DFT results

r2SCAN+rVV10 gives Nb3Te4 [P63/m] a principal EFG component V_zz at the Nb site of -3.42 ×10²¹ V/m², a Nb quadrupolar asymmetry parameter η_Q of 0.53, an unsigned quadrupole coupling constant (QCC) of Nb of 26.5 MHz and a highest Nb NQR frequency of 4.31 MHz.
r2SCAN+rVV10 predicts that CaFe2O4-type Dy2BaS4 has a single-axis rms displacement u_rms (Ba, 0 K) of 0.038 angstrom, a single-axis rms displacement u_rms (Dy, 0 K) of 0.034 angstrom and a single-axis rms displacement u_rms (S, 0 K) of 0.051 angstrom.
r2SCAN+U gives La5FeRe3O16 [P-1] a μ_0M_s of 0.072 T.
r2SCAN predicts that Mn2As3 [R-3c] has a d_NN(Mn–As) of 2.42 angstrom.
r2SCAN+rVV10 predicts that Au2BaSbAs [P21/m] has a 450 nm reflectance of 42 %, a 550 nm reflectance of 43 %, a 633 nm reflectance of 40 % and a 650 nm reflectance of 40 %.
r2SCAN gives a neutral vacant chromium site in Cr2BeO4 [Pnma] a change in net spin moment caused by a single vacancy of 1.18 μB.
HSE06 predicts that a copper-for-zinc substitution in wurtzite ZnO has a trap level E_t − E_v (+1/0) of 0.20 eV and a trap depth E_c − E_t (+1/0) of 2.33 eV.
r2SCAN predicts that RuBa3NaO6 [R-3c] has a formation energy of -2.4 eV atom⁻¹.
r2SCAN+rVV10 with HSE06 band edges gives interstitial Cu in o'-P2O5 [Pnma] (in the growth that favours it most) (remark: further charges may be stable) an E_f(q = +3, E_F = E_VBM) of -3.32 eV, an E_f(q = +2, E_F = E_VBM) of -3.82 eV, an E_f(q = +1, E_F = E_VBM) of -1.93 eV, an E_f(q = 0, E_F = E_VBM) of 3.60 eV and an E_f(q = -1, E_F = E_VBM) of 7.92 eV.
PBEsol predicts that In2La6O [Fm-3m] has a shear elastic modulus of 27 GPa and a Young modulus of 66 GPa.
r2SCAN predicts that fluorite CdF2 [Fm-3m] has a phonon free energy at 50 K of 42 meV per atom, a phonon free energy at 100 K of 39 meV per atom, a phonon free energy at 200 K of 25 meV per atom, a phonon free energy at 298 K of 1 meV per atom, a phonon free energy at 600 K of -113 meV per atom and a phonon free energy at 1000 K of -323 meV per atom.
r2SCAN gives GaLiSiO4 [R3] an average Bader volume of Li of 3.0 Å^3, an average Bader volume of Ga of 8.6 Å^3, an average Bader volume of Si of 2.8 Å^3 and an average Bader volume of O of 16.3 Å^3.
DD-RSH-CAM with spin-orbit coupling gives HgAg2GeSe2S2 [C2] a calculated band gap E_g of 1.4 eV.
HSE06 predicts that the (101) surface of CrMoO4F [P4/nmm] (ending in half a plane of Cr2O4 over Mo, from the bulk band edges) has a surface ionization energy of 7.3 eV.
r2SCAN gives HfPdBa2O6 [Fm-3m] a shear elastic modulus of 104 GPa, a Young modulus of 258 GPa, a Poisson's ratio σ of 0.24, a theoretical density of 7.99 g cm⁻³, a bulk modulus (K) of 168 GPa and an A_U of 0.11.
HSE06+SOC gives electrons in the conduction band of Y2SiO5 [P21/c] a maximum PF/τ at room temperature of 3.0 ×10¹⁰ W/(m K² s), a maximum PF/τ at 600 K of 8.5 ×10¹⁰ W/(m K² s) and a maximum PF/τ at 900 K of 14 ×10¹⁰ W/(m K² s).
PBEsol predicts that ordered Be2Hf0.5Zr0.5 [C2/m] has an atomic volume of 13 Å3/atom.
r2SCAN gives FeMn3As4 [P2/m] a d ln M/d ln V of 0.80 and a bulk modulus (K) of 81.9 GPa.
HSE06 gives the complex formed by a carbon-for-gallium substitution and a nitrogen self-interstitial in wurtzite GaN [P63mc] a trap level E_t − E_v (+3/+2) of 0.56 eV, a trap depth E_c − E_t (+3/+2) of 2.64 eV, a trap level E_t − E_v (+2/+1) of 1.18 eV, a trap depth E_c − E_t (+2/+1) of 2.02 eV, a trap level E_t − E_v (+1/0) of 1.27 eV and a trap depth E_c − E_t (+1/0) of 1.93 eV.
r2SCAN+rVV10 gives Cmc21 MoP2(010) on P42/nmc HfO2(001) a minimum distance across the interface d_min of 1.64 angstrom and an interfacial dipole energy of 0.76 eV.
MS2 predicts that ScNbO4 [C2/c] has a calculated band gap E_g of 3.6 eV. In the lab, ScNbO4 (monoclinic wolframite-type, P2/c) shows a band gap of 4.8 eV (powder, UV-vis diffuse reflectance).
r2SCAN gives TiZrGe [P4/nmm] a shear elastic modulus of 78.3 GPa, a Young modulus of 197 GPa, a Poisson's ratio σ of 0.25, a theoretical density of 6.43 g cm⁻³, a bulk modulus (K) of 133 GPa and an A_U of 1.2.
r2SCAN predicts that Sc5Ni4In [P4/mmm] has a principal EFG component V_zz at the In site of -10.1 ×10²¹ V/m², an In quadrupolar asymmetry parameter η_Q of 0.00, an unsigned quadrupole coupling constant (QCC) of In of 189 MHz and a highest In NQR frequency of 31.5 MHz.
HSE06 predicts that In2BaSe4 [I422] has a calculated band gap E_g of 2.9 eV. As measured, In2BaSe4 (Fddd) has a band gap of 2.62 eV (single crystal, 11 K, optical energy gap).
LDA predicts that TlCdCsCl6 [P312] (remark: without LO-TO splitting) has a highest phonon wavenumber at q = 0 (without LO–TO splitting) of 252 cm^-1.
r2SCAN+U predicts that EuMoF6 [R-3] has a principal EFG component V_zz at the Mo site of -3.38 ×10²¹ V/m², a Mo quadrupolar asymmetry parameter η_Q of 0.37, an unsigned quadrupole coupling constant (QCC) of Mo of 1.80 MHz, a highest Mo NQR frequency of 0.526 MHz, a principal EFG component V_zz at the F site of 8.07 ×10²¹ V/m² and a F quadrupolar asymmetry parameter η_Q of 0.17.
r2SCAN predicts that CsCeSe2O8 [P-3] has a magnetic moment per atom of 0.0 μB/atom.
PET-MAD-S 1.6+D3(BJ) (machine-learned potential) predicts that InGeTe3 [R-3] ((0001) plane strained biaxially by -3%) has a ΔE vs. the undeformed cell of 15.70 meV per atom and a mean in-plane normal stress in the tension-positive convention of -2.816 GPa.
r2SCAN+rVV10 gives amorphous Ge43As9Te25Se23 (remark: a learned potential made the glass) a c_v (harmonic, 100 K) of 0.205 J g⁻¹ K⁻¹, a c_v (harmonic, 150 K) of 0.241 J g⁻¹ K⁻¹, a c_v (harmonic, 200 K) of 0.257 J g⁻¹ K⁻¹, a c_v (harmonic, 250 K) of 0.266 J g⁻¹ K⁻¹, a c_v (harmonic, 300 K) of 0.271 J g⁻¹ K⁻¹ and a c_v (harmonic, 400 K) of 0.276 J g⁻¹ K⁻¹.
r2SCAN+rVV10 gives C5H9NO6S [P-1] an average Bader volume of C of 5.8 Å^3, an average Bader volume of H of 3.9 Å^3, an average Bader volume of O of 16.6 Å^3, an average Bader volume of N of 11.8 Å^3 and an average Bader volume of S of 25.1 Å^3.
r2SCAN gives ScHfB4 [P6/mmm] a theoretical density of 7.41 g cm⁻³, a ΔE vs. competing phases of 5 meV per atom, an atomization energy per atom of 6.86 eV atom⁻¹ and an electronic density of states at the Fermi level N(E_F) of 0.21 per eV per atom.
HSE12 predicts that CoSi [Pnma] has an atomic volume of 11 Å3/atom.